At the DFT (r2SCAN) level, Ca2RhPtN (P4/mmm, no. 123) shows an EFG tensor eigenvalue V_zz for N of -3.81 ×10²¹ V/m², an asymmetry parameter of the electric field gradient at N of 0.00, a N quadrupolar coupling magnitude of 1.88 MHz and a highest N NQR frequency of 1.41 MHz.

At the DFT (r2SCAN) level, WNi9Ga2 (P4/mmm) shows a calculated bandgap of 0.00 eV.

At the HSE06 + SOC level, electrons in LiScS2 (R-3m, no. 166) shows a (S²σ/τ)_max at room temperature of 13 ×10¹⁰ W/(m K² s), a (S²σ/τ)_max at T = 600 K of 36 ×10¹⁰ W/(m K² s) and a (S²σ/τ)_max at T = 900 K of 64 ×10¹⁰ W/(m K² s).

According to r²SCAN+U shifted to the HSE06 gap, MgNiF4 (I41md) has a direct absorption onset at α = 1 μm⁻¹ of 6.50 eV, a calculated onset–gap separation (E_onset − E_gap) of 0.14 eV, a direct absorption onset at α = 10 μm⁻¹ of 7.92 eV, a linear absorption coefficient (direct transitions, 589 nm) of 0.00 per μm and a limiting efficiency of a 0.5-micrometre-thick solar cell based on the direct absorption spectrum of 0.0 %.

According to DFT (r2SCAN), PdPtCu2 (P4/mmm) has an electronic DOS at the Fermi energy of 0.79 per eV per atom.

According to DFT (r2SCAN), Pt5AgZn6 (Cmmm, no. 65) has a shear modulus μ of 65.9 GPa, a Young's modulus of elasticity of 176 GPa, a negative ratio of transverse to axial strain of 0.34, a theoretical density of 14.2 g/cm³, a modulus of hydrostatic compression of 179 GPa and an A_U of 0.50.

At the r²SCAN+rVV10 with HSE06 band edges level, an antifluorite sodium telluride (111)/rhombohedral yttrium oxyfluoride (0001) junction shows a valence band offset E_v(Na2Te) − E_v(YOF) of 3.29 eV and a conduction band offset E_c(Na2Te) − E_c(YOF) of -0.651 eV.

At the hybrid DFT (HSE06) level, Ag2CdSnS2Se2 (C2) shows a calculated max. energy gap near E_F of 1.023 eV and a calculated energy gap between occupied and unoccupied states of 1.023 eV.

According to DFT (r2SCAN), beta-Ag8SnSe6 has an atomic volume of 23.2 Å³/atom. In the lab, Ag8SnSe6 (Pmn21) shows a volume of 22.80 Å³/atom (diffraction).

At the r²SCAN+rVV10 level, LiAcI4 (C2/m, no. 12) shows a convex hull distance ΔE_hull of 101 meV/atom, an atomization energy per atom of 3.46 eV per atom, a theoretical density of 4.89 g/cm³ and a spin-orbit-corrected formation energy per atom of -1.569 eV per atom.

At the DFT (PBEsol) level, Zr3AlC2N2 (P3m1) shows a lowest q = 0 optical phonon frequency ν_opt (minus sign if imaginary) of 138.4 1/cm, a basal-plane resistivity due to electron-phonon scattering at room temperature of 64.13 μΩ cm, a phonon-limited electrical resistivity ρ_c at room temperature of 36.31 μΩ cm, a total EPC strength λ of 0.489 and an electronic mean free path at room temperature of 5.056 nm.

At the PET-OMat-S (machine-learned potential) level, HfTiAgCu (P4mm) shows a shear modulus (VRH average) of 55.92 GPa, a Young's modulus E in the Hill approximation of 144.4 GPa, a c11 of 161.6 GPa, a c12 of 94.01 GPa, a c13 of 91.35 GPa and a c33 of 160.0 GPa.

According to DFT (r2SCAN), ScZrRuCu (F-43m, no. 216) has a number of electrons in occupied 3d states per Sc atom of 1.8, a centroid of the occupied Sc 3d PDOS (E_F = 0) of -2.24 eV, a number of electrons in occupied 4d states per Zr atom of 3.1, a centroid of the occupied Zr 4d PDOS (E_F = 0) of -2.43 eV, a number of electrons in occupied 4d states per Ru atom of 7.5 and a centroid of the occupied Ru 4d PDOS (E_F = 0) of -2.40 eV.

According to GW (G0W0@r²SCAN), BaYNaSe3 (Cmcm, no. 63) has a calculated bandgap of 2.82 eV.

At the r²SCAN+rVV10 level, cubic indium phosphide (100) on rock-salt magnesium oxide (100) shows an ideal work of separation of 0.70 J/m^2, a minimum distance across the interface d_min of 2.27 angstrom and a dipole potential step across the interface of 1.22 eV.

According to DFT-LDA, a sheet of 1T-cobalt diselenide (1-layer-thick film) has a mean density of states in a window of roughly ±0.2 eV centred on E_F of 0.861 states/eV per atom.